crystal & symmetry & system & observed & theory & cell volume per atom [Å3/atom] \\
\hline
Hf$_{0.75}$Zr$_{0.25}$SiO$_4$ & I4$_1$/amd & randomly mixed alloy & - & r2SCAN & 10.8 \\
C5H5Br5 & P21/c & - & volume = 16.50 Å³/atom (150 K, diffraction) & rVV10 & 16.0 \\
HfS$_3$Se$_3$Zr$_2$ & Cm & +1.6% biaxial strain parallel to (001) & - & rev-vdW-DF2 & 24.2 \\
Al$_2$GeHf & I4/mmm & - & - & r2SCAN & 16.9 \\